trigonal Al₂GaPSb₂ (P3m1, no. 156) by HSE12s => computed largest energy gap near the Fermi level 0.224 eV, computed energy separation between the highest filled and lowest empty states 0.224 eV
SrPt2 (Fd-3m), neutral Pt vacancy, Pt-rich by r²SCAN => formation energy before relaxation 2.25 eV, change in net magnetisation 0.0 μB
orthorhombic La₄Si₇ (C222₁, no. 20) by r²SCAN => shear modulus 44.1 GPa, Young's modulus 111 GPa, Poisson ratio 0.26, ρ_calc 4.90 g/cc, incompressibility K 76.9 GPa, universal elastic anisotropy index 0.27
In2AlN2As (P3m1), +1% biaxial strain in the (0001) plane by GGA-PBEsol (remark: doubtful) => strain energy 1.789 meV per atom
Al(111)/YCu₅(0001) by r2SCAN+rVV10 => work of interfacial separation 3.43 J m-2, shortest interatomic distance across the interface 2.50 angstrom, contact potential difference V_CPD -0.438 eV
AgCu2SbTe4 (I-42m) by r2SCAN+rVV10 => Drude plasma frequency 1.14 eV, root mean square (RMS) electron velocity on the Fermi surface 3.41 ×10⁵ m/s, ρλ 134 ×10⁻¹⁶ Ω m², min. plasma freq. 1.12 eV, maximum plasma frequency 1.15 eV, ρ × λ (best axis) 134 ×10⁻¹⁶ Ω m²
monoclinic V₂O₉Se₂ (P2₁/c, no. 14), Li interstitial by HSE (remark: further charges may be stable) => charge-state transition level (+/0) referenced to the VBM 2.21 eV, donor ionization energy (+/0) 1.09 eV
Cs3Y2I9 (C2/c) by an estimate of Ce³⁺'s light (PBEsol ΔSCF and a learned potential's force constants) => estimated Stokes shift of the Ce³⁺ emission 0.31 eV, est. emission FWHM per band (Ce³⁺ doublet, 300 K) 214 meV